Calculated properties

formula & space group & case & functional & remark & result & expt. \\
\hline
(210) cubic antiperovskite BiSr$_{3}$N surface & - & terminated by half a layer of SrBi, with Sr$_{2}$N beneath, from the bulk band edges & hybrid DFT (HSE06) & - & VBM depth below vacuum 2.88 eV & - \\
Sc2O3 & C2/m & - & DFT (r2SCAN) & - & lowest q = 0 optical phonon frequency ν$_{opt}$ (minus sign if imaginary) 104.3 cm-1; average electronic part of the relative permittivity 4.277; n$_{avg}$ (long-wavelength limit, mean over directions) 2.068 & Sc2O3 (Ia-3): electronic permittivity = 4 (square of refractive index), refractive index = 1.994 (at 589 nm) \\
Lu(HSeO3)(SeO3)·2H2O & P212121 & - & hybrid DFT (HSE06) & - & computed bandgap 6.13 eV & - \\
Nb$_{2}$Ru$_{2}$C$_{3}$ & C2/m & - & DFT (r2SCAN) & - & D$_{calc}$ 8.434 g/cm^3; average nearest-neighbor distance ⟨d$_{NN}$⟩ 2.089 Å; unit-cell parameter a 10.32 Å; unit cell dimension b 3.227 Å; lattice parameter c 5.216 Å; angle β between the conventional lattice vectors a and c 105.9 ° & - \\
(11$\bar{1}$) W$_{2}$NdKO$_{8}$ surface & C2/m & O-terminated, with O beneath, from the bulk band edges & DFT (r2SCAN) & 4f levels left out & CBM depth below vacuum 3.32 eV & - \\
InRbIBr & P4/mmm & - & r2SCAN+rVV10 & - & mean Bader effective charge Q$_{B}$ of Rb 0.81 e; mean Bader effective charge Q$_{B}$ of In 0.69 e; mean Bader effective charge Q$_{B}$ of I -0.73 e; mean Bader effective charge Q$_{B}$ of Br -0.77 e & - \\
CuAu-ordered CuInS$_{2}$ & P$\bar{4}$m2 & - & MS1 & - & cell volume per atom 21.4 Å³ per atom & CuInS2 (I-42d): volume = 21.20 Å³/atom (diffraction) \\
NiCo$_{8}$B$_{2}$Si$_{4}$ & I$\bar{4}$2m & neutral nickel on the cobalt site (NiCo), 30-atom cell & hybrid DFT (HSE06) & - & density of states within about 0.4 eV of the Fermi energy 0.398 states/eV per atom & - \\
ZnCdMg$_{2}$Se$_{4}$ & I$\bar{4}$2m & - & r2SCANh & - & computed bandgap 2.80 eV & - \\
Pt$_{3}$PdCa$_{2}$ & R$\bar{3}$m & - & TM & - & density of states within about 0.4 eV of the Fermi energy 0.581 states/eV per atom & - \\
Z phase (CrNbN) & - & +2% uniaxial strain along [001] & hybrid DFT (HSE06) & - & lowest q = 0 optical phonon frequency ν$_{opt}$ (minus sign if imaginary) 144.6 cm-1 & - \\
OsRbOCl$_{4}$ & C2/m & - & r2SCAN+rVV10 shifted to the HSE06 gap & - & index of refraction at 589 nm approximately perpendicular to the bc-plane 2.14; refractive index (589 nm, 7° from c) 2.22; real part of the refractive index for E ∥ b at 589 nm 5.78 & - \\
TiTaNi6 & P-6m2 & - & DFT (r2SCAN) & - & mean Bader effective charge Q$_{B}$ of Ti 1.50 e; mean Bader effective charge Q$_{B}$ of Ta 1.35 e; mean Bader effective charge Q$_{B}$ of Ni -0.47 e & - \\
AlLa$_{4}$Mg & P4/mmm & - & DFT (PBEsol) & - & cell volume per atom 29.9 Å³ per atom & - \\
UPdSr$_{2}$O$_{6}$ & C2/m & - & hybrid DFT (HSE06) & - & computed smallest direct band-gap energy E$_{g}$,dir 2.82 eV; computed band gap with SOC 2.77 eV; computed minimum direct band gap with spin-orbit coupling 2.77 eV & - \\
SnNiO$_{3}$ & R$\bar{3}$ & - & r2SCAN+U+rVV10 & - & ΔE$_{f}$ -1.63 eV/atom & - \\
UScMg$_{2}$O$_{6}$ & R3 & - & r2SCAN+U & - & saturation magnetic polarisation J$_{s}$ 0.098 T & - \\
BaCaPCl & R3m & - & r2SCAN+rVV10 & - & D$_{calc}$ 3.40 g/cm^3; cohesive energy per atom 4.27 eV/atom & - \\
TiMoSe3Te & P3m1 & - & rVV10 & - & bulk modulus 44 GPa & - \\
GaIrSrBa & R3m & - & DFT (PBEsol) & - & lowest q = 0 optical phonon frequency ν$_{opt}$ (minus sign if imaginary) 56.91 cm-1 & - \\
Li$_{4}$SeO$_{5}$ & C2/c & - & DFT (r2SCAN) & - & cell volume per atom 9.6 Å³ per atom & - \\
AlCo$_{5}$ & P$\bar{6}$2m & - & MS-PBEl & - & magnetic moment per atom 1.32 μB/atom & - \\
Nb2V3Ru & R-3m & - & DFT (r2SCAN) & - & CIE L* 83; a* (CIELAB colour) -2; CIELAB b* (+ yellow, − blue) 3; chroma (C*$_{ab}$) 3 & - \\
AuBO$_{3}$ & P2$_{1}$/c & - & r2SCAN+rVV10 & - & elastic stiffness constant C$_{46}$ -55.2 GPa & - \\
C$_{16}$H$_{15}$NO$_{3}$S$_{2}$ & P$\bar{1}$ & vacant oxygen site (VO), site 2i at 0.31 0.59 0.28 & hybrid DFT (HSE06) & - & E(-/0) - E$_{VBM}$ 3.24 eV; E$_{CBM}$ - E(-/0) 0.11 eV & - \\
F$\bar{4}$3m AlAs(110) on top of I$\bar{4}$2m Cu$_{2}$WS$_{4}$(001) & - & - & r2SCAN+rVV10 & - & W$_{sep}$ 0.34 J m-2; shortest interfacial contact distance 2.37 Å; interface dipole barrier 0.54 eV & - \\
C8H9N3O2 & P-1 & - & r2SCAN+rVV10 & - & elastic stiffness constant C$_{24}$ -0.8 GPa; elastic stiffness constant C$_{25}$ -0.3 GPa; elastic stiffness constant C$_{26}$ 1.4 GPa; elastic stiffness constant C$_{34}$ -0.6 GPa; elastic stiffness constant C$_{35}$ 1.1 GPa; elastic stiffness constant C$_{36}$ 5.9 GPa & - \\
InZn$_{3}$Ag$_{4}$Sr$_{2}$ & P$\bar{4}$m2 & - & DFT (r2SCAN) & - & strontium electric field gradient (V$_{zz}$) 1.51 ×10²¹ V/m²; asymmetry parameter of the electric field gradient at Sr 0.12; absolute value of eQV_zz/h at the strontium nucleus 11.1 MHz; highest ν$_{NQR}$(Sr) 1.85 MHz; indium electric field gradient (V$_{zz}$) -9.23 ×10²¹ V/m²; asymmetry parameter of the electric field gradient at In 0.00 & - \\
ZnMg$_{3}$O$_{4}$ & Cm & Mg 2p photoelectron line, reference: magnesium, in space group 194 & DFT (r2SCAN) & - & core-level binding energy referenced to the VBM 47.59 eV; XPS binding energy shift -1.91 eV; initial-state term of the binding energy shift ΔE$_{B}$ -4.27 eV; screening contribution to the core-level shift 2.36 eV & - \\
NaSbO3 & Fd-3m & - & DFT (r2SCAN) & - & frequency of the most intense IR-active phonon 694 cm-1; intensity of the strongest IR band 1428 km/mol; total intensity of the IR-active modes 3194 km/mol; wavenumber of the highest-lying longitudinal polar phonon 798 cm-1 & - \\
NiAgSb4 & P21/c & - & DFT (r2SCAN) & - & cell volume per atom 23.0 Å³ per atom & - \\
PdRuZr$_{2}$Sb$_{2}$ & I$\bar{4}$2d & - & DFT (r2SCAN) & - & m$_{n}$* parallel to the (001) plane 0.75 m_e; electron effective mass along the c axis 1.3 m_e & - \\